{"compound": "Pd2RuTe2", "space_group": "Ibam", "method": "r2SCAN", "mean Bader charge (Pd) [e]": -0.12, "mean Bader charge (Ru) [e]": -0.12, "mean Bader charge (Te) [e]": 0.18}
{"compound": "Ba2Zn4Ga3Si", "space_group": "P-4m2", "method": "r2SCAN", "states at the Fermi level per eV per atom of its element (Ba 5d)": 0.58, "states at the Fermi level per eV per atom of its element (Zn 3d)": 0.017, "states at the Fermi level per eV per atom of its element (Ga 4s)": 0.061, "states at the Fermi level per eV per atom of its element (Ga 4p)": 0.61, "states at the Fermi level per eV per atom of its element (Si 3p)": 0.56}
{"compound": "CePaN2", "space_group": "R-3m", "method": "r2SCAN", "formation energy [eV/atom]": -1.79}
{"compound": "Au2SnS3", "space_group": "Cmc21", "system": "holes", "method": "r2SCAN + SOC", "highest power factor over relaxation time (300 K) [×10¹⁰ W/(m K² s)]": 4.2, "highest power factor over relaxation time (600 K) [×10¹⁰ W/(m K² s)]": 12, "highest power factor over relaxation time (900 K) [×10¹⁰ W/(m K² s)]": 19}
{"compound": "Ga2(SeO4)3", "space_group": "R-3", "method": "r2SCAN", "thermal pressure at 300 K (a) [MPa/K]": 1.4, "thermal pressure at 300 K (b) [MPa/K]": 1.4, "thermal pressure at 300 K (c) [MPa/K]": 0.99}
{"compound": "Zn2GeSe4", "space_group": "I-42m", "method": "r2SCAN", "highest phonon frequency [cm-1]": 291, "highest longitudinal phonon frequency at gamma [cm-1]": 291, "mean phonon frequency [cm-1]": 157, "Debye temperature of the mean phonon frequency [K]": 301, "widest phonon gap [cm-1]": 22, "zero point energy [meV/atom]": 29.2}
{"compound": "Y2NiIr4Ga3", "space_group": "P-4m2", "method": "r2SCAN", "resistivity times mean free path along worst axis [×10⁻¹⁶ Ω m²]": 39.8, "spin polarisation of current [%]": 13}
{"compound": "C9H7FO2S", "space_group": "P-1", "method": "r2SCAN+rVV10", "formation energy [eV/atom]": -0.17}
{"compound": "Be2TeSe", "space_group": "P-4m2", "method": "r2SCAN", "electron Frohlich coupling": 0.301, "electron polaron binding [meV]": 19, "electron polaron mass [m_e]": 0.36, "hole Frohlich coupling": 0.347, "hole polaron binding [meV]": 22, "hole polaron mass [m_e]": 0.42}
{"compound": "Ca2Ta2O7", "space_group": "Fd-3m", "method": "G₀W₀@r2SCAN, with spin-orbit coupling where it matters, averaged at 300 K, over all directions", "mean hole mass by G0W0 [mₑ]": 2.85}
{"compound": "Hg4Te3Se", "space_group": "Pmn21", "method": "HSE06 + SOC", "undoped Seebeck coefficient (300 K) [μV/K]": -70, "undoped Seebeck coefficient (600 K) [μV/K]": -75, "undoped Seebeck coefficient (900 K) [μV/K]": -71}
{"compound": "Gd2Ti2O7", "space_group": "Fd-3m", "method": "r2SCAN", "largest atomic moment [μB]": 6.82, "magnetisation [T]": 0.00, "lead of parallel spins over the best other order [meV per magnetic atom]": -3, "experiment": "ordered moment 6.7 μB (for Gd, give or take 0.1, the largest, on the ordered three quarters of sites, at 0.03 K, by neutron diffraction, on a powder)"}